Simulation summary

Ir6Sn5B2 [P-62m] was studied in DFT-r2SCAN, where its zero-point lattice expansion ΔV/V equals 0.34 % of volume, its 300 K volume equals 16.66 Å³ per atom, its ρ(300 K) equals 13.56 g/cc, its static bulk modulus equals 190 GPa, its volumetric elastic modulus at 0 K equals 187 GPa and its volumetric elastic modulus at 300 K equals 182 GPa. In experiments on it, the volume is 16.18 Å³/atom (diffraction). Within DFT-r2SCAN, AlB2-type tantalum diboride [P6/mmm] is found to have a zero-point lattice expansion ΔV/V of 0.76 % of volume, a 300 K volume of 9.22 Å³ per atom, a ρ(300 K) of 12.16 g/cc, a static bulk modulus of 314 GPa, a volumetric elastic modulus at 0 K of 306 GPa and a volumetric elastic modulus at 300 K of 302 GPa. In experiments on TaB2 (P6/mmm), the volume is 8.81 Å³/atom (diffraction), the density is 12.38 g/cm³ and the bulk modulus is 336.3 GPa (AlB2-type hexagonal, powder, equation of state from high-pressure X-ray diffraction).